Calculated properties

VCr7 (Pm-3) by r²SCAN -> average volume per atom 11.7 Å3/atom
Mn3Cr3O8 (#12) by r2SCAN+U -> average volume per atom 10.9 Å3/atom
BaCoIn4 (#51) by r²SCAN -> average volume per atom 25.3 Å3/atom
Sb3Se4 (R-3m), -2.4% uniaxial strain along [11-20] by r2SCAN+D3(BJ) -> average volume per atom 27.3 Å3/atom
Mg2Si (Fm-3m), at 3 GPa by SG4 -> average volume per atom 20.0 Å3/atom; vs experiment: Mg2Si (Fm-3m) at ambient pressure: volume = 21.34 Å³/atom (diffraction)
low cristobalite (SiO2) by r2SCAN-L -> average volume per atom 13.9 Å3/atom; vs experiment: volume = 14.11 Å³/atom (10 K, diffraction)
Ra3Ni2H12 (#164) by r²SCAN -> average volume per atom 13.5 Å3/atom
FeMgIn3 (#221) by PBEsol (remark: not the ground state; doubtful) -> average volume per atom 23.7 Å3/atom
TlZn3GaO6 (#160) by r²SCAN -> average volume per atom 12.1 Å3/atom
L12 VCo3 by PET-MAD-S 1.6 (machine-learned potential) -> average volume per atom 10.5 Å3/atom; vs experiment: VCo3 (P6/mmm): volume = 11.21 Å³/atom (diffraction)
Be4Ge5Sb6Te (#216) by r²SCAN -> average volume per atom 24.7 Å3/atom
Ca7GeRu16O48 (P31m) by r²SCAN -> average volume per atom 12.5 Å3/atom
NbRuPd (#194) by LDA -> average volume per atom 14.8 Å3/atom
Mg2Pb2PAs3 (C2) by HSE06 -> average volume per atom 28.4 Å3/atom
Ge2SiAs3 (#12) by r2SCAN+rVV10 -> average volume per atom 23.4 Å3/atom
HfFeAs2 (#129) by r2SCAN+rVV10 -> average volume per atom 16.4 Å3/atom
ZrMnIr2 (#123) by r²SCAN -> average volume per atom 15.8 Å3/atom
KPtCl6 (#15) by r2SCAN+rVV10 -> average volume per atom 23.7 Å3/atom
CeRh2Sn2 (#129) by r²SCAN -> average volume per atom 21.5 Å3/atom
Li5SbS3I2 (#58) by r²SCAN -> average volume per atom 24.2 Å3/atom; vs experiment: volume = 24.13 Å³/atom (diffraction)
KAgC2 (P4/mmm), -1.5% biaxial strain in the (110) plane by HISS -> average volume per atom 23.8 Å3/atom
LiScTe2 (R-3m) by r²SCAN -> average volume per atom 26.2 Å3/atom
MnTiN2 (I41/amd) by r²SCAN -> average volume per atom 9.6 Å3/atom
two-layer pseudowollastonite (CaSiO3) by rigid-ion Morse (force field) -> average volume per atom 13.5 Å3/atom; vs experiment: volume = 13.27 Å³/atom (diffraction)
AgCu2In5 (#8) by HSE06 -> average volume per atom 20.9 Å3/atom
ScCuAs2 (#139) by r²SCAN -> average volume per atom 16.9 Å3/atom
MgRh0.5Al1.5O4 (#227), random solid solution by r²SCAN -> average volume per atom 9.8 Å3/atom
Cs4ICl3 (#123) by r2SCAN+rVV10 -> average volume per atom 37.4 Å3/atom
MgVCrCuZnSn (#166) by r²SCAN -> average volume per atom 16.5 Å3/atom
ZrGeO4 (#14) by r²SCAN -> average volume per atom 11.0 Å3/atom; vs experiment: ZrGeO4 (I41/a): volume = 10.41 Å³/atom (diffraction)
WS2 (#166) by r2SCAN+D3(BJ) -> average volume per atom 17.9 Å3/atom; vs experiment: WS2 (R3m): volume = 17.74 Å³/atom (diffraction)
KSeO4 (P-1) by r²SCAN -> average volume per atom 17.0 Å3/atom